DFT results

Ba2TiO4 (space group P21/c) | r2SCAN+U ΔSCF, scaled to measurement | predicted lowest Ce³⁺ 4f → 5d excitation energy: 3.44 eV
Ca3Si2O7 (space group Ima2), site: Ca1 | PBEsol ΔSCF, scaled to measurement | predicted lowest Ce³⁺ 4f → 5d excitation energy: 3.58 eV
K<sub>6</sub>Li<sub>4</sub>Ba<sub>5</sub>Mg<sub>5</sub>H<sub>30</sub> (space group P1), site: Ba1 | PBEsol ΔSCF, scaled to measurement | predicted lowest Ce³⁺ 4f → 5d excitation energy: 1.68 eV
Cs<sub>2</sub>RbYH<sub>6</sub> (space group Fm-3m) | r2SCAN+U ΔSCF, scaled to measurement | predicted lowest Ce³⁺ 4f → 5d excitation energy: 2.10 eV
LaI<sub>2</sub>F (space group P6<sub>3</sub>/mmc) | PBEsol ΔSCF, scaled to measurement | predicted lowest Ce³⁺ 4f → 5d excitation energy: 3.72 eV
YAlBr6 (space group P-1) | r2SCAN+U ΔSCF, scaled to measurement | predicted lowest Ce³⁺ 4f → 5d excitation energy: 3.29 eV